Computed values

DFT-PBEsol gives B19 TiPt (Pmma) (+2% biaxial strain in the (100) plane, other dimensions held) a density of states within about 0.2 eV of the Fermi level of 1.076 states/eV per atom, a mean Fermi velocity of 3.033 10⁵ m/s, an energy relative to the unstrained cell of 16.45 meV/atom and a mean in-plane stress, positive in tension of 8.560 GPa. optB88-vdW gives tetragonal PtTa₈ (I4/mmm, no. 139) a density of states within about 0.2 eV of the Fermi level of 0.726 states/eV per atom. optB88-vdW gives rhombohedral CuSrBaGe(11-20) surface (R3m, no. 160) (slab thickness = 10.8 Å) a density of states within about 0.2 eV of the Fermi level of 0.673 states/eV per atom. DFT-PBEsol predicts that orthorhombic AlPd₃ (Cmmm, no. 65) (in the Ni₃Al lattice) has a density of states within about 0.2 eV of the Fermi level of 0.381 states/eV per atom. DFT (LDA) predicts that cubic Co₄RhNb (F-43m, no. 216) (collinear uudd ordering) has a density of states within about 0.2 eV of the Fermi level of 2.221 states/eV per atom, a largest spin moment on one atom of 0.004 μB and an energy relative to the parallel start of 69.11 meV per Co atom. In the lab, unstrained MnNi3 (Pm-3m) shows an ordered moment of 3.5 μB (for Mn, neutron diffraction). DFT-PBEsol predicts that L12 MnNi3 (Pm-3m) (+2% uniaxial strain along [001]) has a density of states within about 0.2 eV of the Fermi level of 1.133 states/eV per atom, a mean Fermi velocity of 2.392 10⁵ m/s, a spin polarisation near the Fermi level of 13.15 %, a largest spin moment on one atom of 3.067 μB, an energy relative to the unstrained cell of 2.377 meV/atom and a uniaxial stress, positive in tension of 3.654 GPa. DFT-r2SCAN gives L21 InNi₂U (+1.2% (001) biaxial strain) a density of states within about 0.2 eV of the Fermi level of 1.428 states/eV per atom, a mean Fermi velocity of 1.903 10⁵ m/s, an energy relative to the unstrained cell of 3.691 meV/atom and a mean in-plane stress, positive in tension of 2.924 GPa. DFT-PBEsol gives orthorhombic Al₃La₃Si(010) surface (Imm2, no. 44) (slab thickness = 8.8 Å) a density of states within about 0.2 eV of the Fermi level of 0.925 states/eV per atom. DFT-PBEsol predicts that orthorhombic Ta₃TiB₄ (Pmm2, no. 25) (-2.4% uniaxial strain parallel to [001]) has a density of states within about 0.2 eV of the Fermi level of 0.248 states/eV per atom, an energy relative to the unstrained cell of 10.79 meV/atom and a uniaxial stress, positive in tension of -13.49 GPa. MS2 predicts that orthorhombic SnCdTi₆ (Pmm2, no. 25) has a density of states within about 0.2 eV of the Fermi level of 0.887 states/eV per atom. DFT (LDA) predicts that Ag2GeSn (P4/mmm) has a density of states within about 0.2 eV of the Fermi level of 0.343 states/eV per atom. DFT-r2SCAN gives NbCoSi (P-62m) a density of states within about 0.2 eV of the Fermi level of 0.382 states/eV per atom. DFT-HSE06 gives tetragonal Pd₂HfLa (P4/mmm, no. 123) a density of states within about 0.2 eV of the Fermi level of 0.619 states/eV per atom. optB86b-vdW gives cubic NbFr₂Br₆ (Fm-3m, no. 225) a density of states within about 0.2 eV of the Fermi level of 1.274 states/eV per atom. r²SCAN+SOC predicts that cubic PbNi₃ (Pm-3m, no. 221) (in the Pt₃Pb lattice) has a density of states within about 0.2 eV of the Fermi level of 0.686 states/eV per atom, a largest spin moment on one atom of 0.648 μB and a largest orbital moment on one atom, in size of 0.073 μB. DFT-r2SCAN gives hexagonal InIrNb (P-62m, no. 189) a density of states within about 0.2 eV of the Fermi level of 0.393 states/eV per atom. r²SCAN+SOC predicts that the (010) surface of Ti2Ru (Cmcm) (13.2 Å film) has a density of states within about 0.2 eV of the Fermi level of 1.035 states/eV per atom. rVV10 predicts that orthorhombic CdSn₃O₄ (Amm2, no. 38) (in the Sn₃ZnO₄ lattice) has a density of states within about 0.2 eV of the Fermi level of 0.049 states/eV per atom. LDA+U predicts that rhombohedral InAuO₂ (R-3m, no. 166) has a density of states within about 0.2 eV of the Fermi level of 0.133 states/eV per atom. DFT-PBEsol predicts that tetragonal CuAg (P4/mmm, no. 123) (-2.25% uniaxial strain parallel to [110]) has a density of states within about 0.2 eV of the Fermi level of 0.278 states/eV per atom, a mean Fermi velocity of 10.19 10⁵ m/s, an energy relative to the unstrained cell of 1.520 meV/atom and a uniaxial stress, positive in tension of -1.560 GPa. optB88-vdW gives hexagonal pentacopper silicide (P-62m, no. 189) a density of states within about 0.2 eV of the Fermi level of 0.325 states/eV per atom. DFT-r2SCAN predicts that tetragonal MoHf₂Zr (P4/mmm, no. 123) has a density of states within about 0.2 eV of the Fermi level of 1.445 states/eV per atom, a mean Fermi velocity of 3.484 10⁵ m/s, a Drude plasma energy (mean over directions) of 5.293 eV, a Drude plasma energy (in the basal plane) of 5.838 eV, a Drude plasma energy (along c) of 3.984 eV and a resistivity times mean free path, ρλ (mean over directions) of 7.129 10⁻¹⁶ Ω m². r²SCAN+SOC predicts that In4NAs3 (P3m1) (at 4.5 GPa) has a density of states within about 0.2 eV of the Fermi level of 0.064 states/eV per atom. In experiments on unstrained Fe3Pt (Pm-3m), the ordered moment is 2.7 μB (for Fe). DFT-PBEsol predicts that L12 Fe3Pt (Pm-3m) (-1.2% biaxial strain in the (110) plane) has a density of states within about 0.2 eV of the Fermi level of 1.222 states/eV per atom, a mean Fermi velocity of 3.033 10⁵ m/s, a spin polarisation near the Fermi level of -25.27 %, a largest spin moment on one atom of 2.565 μB, an energy relative to the unstrained cell of 3.440 meV/atom and a mean in-plane stress, positive in tension of -3.798 GPa.